According to r2SCAN + SOC, free holes in Ca2GaGeP (No. 11) (remark: The undoped crystal's own electrons and holes change the coefficient by 10 μV/K or more up to 10¹⁹ per cm³ at 300 K, up to 10¹⁹ at 600 K and up to 10²⁰ at 900 K, and the second set's often at heavier doping and lower temperature too. Those values hang on the gap, and on giving electrons and holes the same relaxation time. r2SCAN usually makes a gap too narrow. HSE06 gives these bands a gap of 0.34 eV) has a largest ratio of power factor to scattering time at 600 K with a thermopower of at least 100 μV/K in magnitude of 9.9 ×10¹⁰ W/(m K² s) and a largest ratio of power factor to scattering time at 900 K with a thermopower of at least 100 μV/K in magnitude of 15 ×10¹⁰ W/(m K² s). According to r²SCAN, Ba8RhPt2Ag (No. 10) has a density of states at the Fermi level with spin-orbit coupling of 0.35 per eV per atom. According to r²SCAN, Y3Cu2Zn9 (No. 71) has an Y 4d electron count per atom (filled states) of 2.8, an yttrium 4d band centre (filled states only, Fermi level at zero) of -2.15 eV, a Cu 3d electron count per atom (filled states) of 9.8, a copper 3d band centre (filled states only, Fermi level at zero) of -3.07 eV, a Zn 3d electron count per atom (filled states) of 10 and a zinc 3d band centre (filled states only, Fermi level at zero) of -7.46 eV. According to r²SCAN, Ti3Ni5 (Ibam) has a reflectance at 450 nm of 57 %, a reflectance at 550 nm of 54 %, a reflectance at 633 nm of 54 % and a reflectance at 650 nm of 54 %. At the r²SCAN level, BaIn2Te4 (No. 97) shows a calculated band gap of 1.3 eV. At the r2SCAN+rVV10 level, CsSmCdTe3 (Cmcm) (at 300 K) shows a 50% thermal conductivity accumulation frequency of 31 cm-1 and a 90% thermal conductivity accumulation frequency of 79 cm-1. At the PBEsol level, BaSr5SO3Te2 (No. 8) (remark: without LO-TO splitting) shows a highest optical phonon frequency at Γ of 357 cm-1. According to HSE06, ZnPt3O6 (No. 65) has a calculated band gap of 1.2 eV. According to r²SCAN, Sc3PdGa3Ge2 (No. 189) has a single-crystal elastic constant C11 of 138 GPa, a single-crystal elastic constant C12 of 92.7 GPa, a single-crystal elastic constant C13 of 69.1 GPa, a single-crystal elastic constant C33 of 184 GPa and a single-crystal elastic constant C44 of 75.1 GPa. According to HSE06, TaRh (No. 51) has a calculated band gap of 0.0 eV. When TaRh (phase not stated) is measured, the band gap is 0 eV (a metal, no gap). According to r²SCAN, CoPt4 (No. 139) has a Co 3d electron count per atom (filled states) of 7.6, a cobalt 3d band centre (filled states only, Fermi level at zero) of -2.85 eV, a Pt 5d electron count per atom (filled states) of 9.0 and a platinum 5d band centre (filled states only, Fermi level at zero) of -3.43 eV. At the r²SCAN level, Ti3CoAl3Ge2 (No. 189) shows a magnetization of 0.17 T and a spin polarization ratio at the Fermi level of 4 %. At the HSE06 level, InGa7N8 (Cm) shows a bandgap calculated with spin–orbit coupling (SOC) of 2.69 eV. According to PET-OMAD-S (machine-learned potential), Y3CuZn2 (P-3m1) has a volume per atom of 21 Å³ per atom. According to N12, Y2Sc3GaN6 (No. 12) has a formation energy from the elements of -1.3 eV per atom. At the PET-OMat-S (machine-learned potential) level, Cu3AgSn2S4Se2 (No. 1) shows a formation energy from the elements of -0.3 eV per atom. According to r2SCAN+U, ZnCrP2O7 (No. 14) has a formation energy from the elements of -2.3 eV per atom. At the HSE06 + SOC level, electrons in AuGaSe2 (P42/m) shows a maximum PF/τ at 300 K of 5.0 ×10¹⁰ W/(m K² s), a maximum PF/τ at 600 K of 17 ×10¹⁰ W/(m K² s) and a maximum PF/τ at 900 K of 33 ×10¹⁰ W/(m K² s). According to PBEsol+D3, Al5P2AsSb2 (Imm2) has an electron band mass of 0.33 m0. At the r2SCAN+U level, NiVAsO6 (P-31c) shows a band gap pressure coefficient of -7.3 meV/GPa, a calculated volume deformation potential of the band gap aV of 1.14 eV, a calculated hydrostatic deformation potential of the lowest direct gap (dE/d ln V) of 0.77 eV, a logarithmic volume derivative of the magnetic moment of 0.05 and a bulk modulus (K) of 157 GPa. At the r2SCAN+rVV10 level, Rb3Y3NpSe8 (No. 166) shows an E_hull of 9 meV per atom, an atomisation energy per atom of 4.76 eV per atom, a mass per unit volume of 4.81 g/cc and an E_form (SOC) of -1.951 eV per atom. According to r²SCAN, V4IrGaC2 (P-6m2) has a Ga 4p electron count per atom (filled states) of 2.3, a gallium 4p band centre (filled states only, Fermi level at zero) of -3.67 eV, a C 2p electron count per atom (filled states) of 3.3 and a carbon 2p band centre (filled states only, Fermi level at zero) of -4.76 eV. At the r2SCAN+U level, Mn3(SeO3)3·H2O (P-1) shows a volume per atom of 14 Å³ per atom. Experimentally, it has a volume of 14.10 Å³/atom (diffraction). At the r²SCAN level, BaLa5In3 (No. 189) shows a g(EF) of 0.65 per eV per atom. At the rVV10 level, Pt9Zn2Sn (No. 123) shows a mean density of states in a window of roughly ±0.4 eV centred on EF of 0.703 states/eV per atom. According to MACE-MPA-0 (machine-learned potential), VMn2Ge (No. 123) has a volume per atom of 12 Å³ per atom. At the r2SCAN+U level, the (010) facet of ZnMnSi2O6 (No. 15) (terminated by Zn (out of ZnO2), with 2 O (out of ZnO2) and Mn beneath, from the bulk band edges) shows a conduction band minimum below the vacuum level of 2.9 eV. At the r2SCAN+U level, the (01-12) surface of CoZrF6 (R-3m) (ending in half a plane of F over CoZrF4) shows a μ_loc (topmost Co atoms) of 2.62 Bohr magnetons. At the r2SCAN+rVV10 level, a cubic Ag(111)/monoclinic HfZrO4(102) [ferroelectric hafnia (210)] junction (remark: this method failed a lab check: work of separation) shows a separation work of 0.869 J m-2. At the r2SCAN+U+rVV10 level, Rb3Ag2NiCl8 (P-3m1) shows a volume per atom of 28 Å³ per atom. At the r²SCAN level, CaZrAs (No. 129) (remark: metallic, and in good metals electrons carry most of the heat) shows a B/G ratio of 1.58, a longitudinal sound velocity of 5.23 km/s, a transverse wave speed cT of 3.06 km/s, an average elastic wave velocity vm of 3.40 km/s, a characteristic Debye temperature Θ of 354 K and an amorphous limit of the lattice thermal conductivity of 0.77 W m-1 K-1. At the r2SCAN+rVV10 level, I4/mmm TiH2(101) on P-6m2 NbN(10-11) shows a separation work of 3.20 J m-2, a smallest cross-interface atomic separation of 1.89 Å and a contact potential difference V_CPD of 0.45 eV.